First-principles data

TiAlAc2O6 [R-3] by r²SCAN+U -> mean atomic volume 12.3 Å³/atom
PtK3H6 [I4/mmm] by DFT (r2SCAN) -> ΔHf -0.42 eV/atom
HoN [Fm-3m] by DFT (PBE) -> incompressibility 166 GPa
Re2TlCsO8 [R-3] by DFT (r2SCAN) -> ion-clamped dielectric constant 2.96
InGaSe2 [P3m1], sheet, 3 layers by PBE+D3(BJ) -> energy of cleavage 0.31 J/m^2
CaCP2 [R-3m] by DFT (PBEsol) -> theoretical bandgap energy 0.70 eV
AgNa [Pm-3m] by DFT (r2SCAN) -> total magnetic moment per atom 0.00 μB/atom
VMn2LiO6 [R3] by r²SCAN+rVV10 -> largest atomic magnetic moment 2.81 μB, magnetisation μ0M 1.01 T, energy change from FM to the most stable non-FM ordering 17 meV per magnetic atom
zircon-type YAsO4 [I41/amd] by hybrid DFT (HSE06) -> mean atomic volume 13.1 Å³/atom; vs expt.: volume = 12.40 Å³/atom (diffraction)
Zn2Li5 [R-3m] by DFT (r2SCAN) -> ΔHf -0.10 eV/atom
InNa7S3 [P-3m1] by r²SCAN+rVV10 -> volumetric mass density 2.31 g/cm^3, E_compound − E_competing phases 60 meV per atom, cohesive energy 2.82 eV/atom, total density of states (TDOS) at EF 0.23 per eV per atom
Ni3Pb2S2 [R-3m] by DFT (PBEsol) -> mean linear thermal expansion coefficient at 300 K (full QHA, PBEsol) 20.5 ×10⁻⁶ K⁻¹, degree of compensation of positive thermal expansion by NTE modes at T = 300 K, calculated with PBEsol 0.0 %, PBEsol-calculated average linear TEC mismatch with a 21 × 10⁻⁶ K⁻¹ target at T = 300 K 3.1 ×10⁻⁶ K⁻¹
RbAg3Se2 [C2/m] by r²SCAN+rVV10 -> volumetric mass density 6.44 g/cm^3, E_compound − E_competing phases -12 meV per atom, cohesive energy 3.13 eV/atom
Eu4H3Cl5 [P-42m] by DFT (PBE) -> largest atomic magnetic moment 6.68 μB, magnetisation μ0M 1.29 T, energy change from FM to the most stable non-FM ordering 1 meV per magnetic atom
SrNaSb [P-62m] by DFT (r2SCAN) -> reciprocal of the direction-averaged inverse hole effective mass 0.325 m_e
SnPbS2 [Pmc2_1] by r²SCAN+rVV10 -> volumetric mass density 6.42 g/cm^3, E_compound − E_competing phases -2 meV per atom, cohesive energy 3.78 eV/atom; vs expt.: SnPbS2 (teallite, Pnma): density = 6.36 g/cm³ (measured on mineral)
CdSnSiS4 [I-4] by DFT (r2SCAN) -> optical dielectric constant calculated with r2SCAN 8.13
GaBAsSb [R3m], +1.6% biaxial strain in the (0001) plane by DFT (PBEsol) -> out-of-plane strain normal to (0001) -0.504 %
GdLiS2 [R-3m] by DFT (r2SCAN) -> volumetric mass density 4.53 g/cm^3, E_compound − E_competing phases -32 meV per atom, cohesive energy 4.95 eV/atom
ordered Ba0.5Ca0.5SnO3 [P4/mmm] by DFT (PBEsol) -> minimum optical phonon frequency ω_min at the Γ point (imaginary modes negative) -128.6 1/cm
B35 SnCo by DFT (r2SCAN) (remark: the magnetic order is undecided) -> magnetisation μ0M 0.00 T, absolute value of the spin polarization at EF 0.0 %
GaAs, at 4 GPa by DFT (PBEsol) -> incompressibility 87 GPa; vs expt.: GaAs (zincblende, F-43m) at ambient pressure: bulk modulus = 78.9 GPa (low-temperature limit)
antiperovskite InSm3N by DFT (PBE) -> ΔHf -0.91 eV/atom
CaVF6 [R-3] by r²SCAN+U -> theoretical smallest direct band-gap energy Eg,dir 1.45 eV
AlMoNbTi [F-43m] by SevenNet-0 (machine-learned potential) (remark: without LO-TO splitting) -> highest optical phonon frequency at Γ 228 1/cm
MnMgCs2F6 [R3m] by r²SCAN+U -> mean atomic volume 16.6 Å³/atom
wurtzite ZnS, (10-10) surface plane, 13.1 Å film by HSE06@PBE -> theoretical bandgap energy 3.49 eV; vs expt.: bulk ZnS (2H, P63mc): band gap = 3.91 eV (2 K, gap at Gamma)
Cu2LiGe [Fm-3m] by PET-OMat-S (machine-learned potential) -> mean atomic volume 12.8 Å³/atom; vs expt.: volume = 12.78 Å³/atom (diffraction)
B1 CdO, at 6 GPa by DFT (PBEsol) -> speed of sound (longitudinal, polycrystalline) 5.395 km s⁻¹, polycrystalline transverse sound velocity 2.525 km s⁻¹, elastic-constant Debye temperature TD 364.1 K; vs expt.: CdO (cubic, Fm-3m) at ambient pressure: Debye temperature = 415 K
BiSb3Te6 [Pm], 2D slab, 2 layers by PET-OMat-S+D3(BJ) (machine-learned potential) -> energy of cleavage 0.39 J/m^2
BiCdK [P4/nmm] by DFT (PBE) -> volumetric mass density 5.67 g/cm^3, E_compound − E_competing phases 5 meV per atom, cohesive energy 1.72 eV/atom, total density of states (TDOS) at EF 0.13 per eV per atom
beta-AlLi, +2% uniaxial strain along [110], other dimensions held by PET-OMat-S (machine-learned potential) -> strain-induced change in total energy 2.040 meV per atom, tension-positive uniaxial stress 1.996 GPa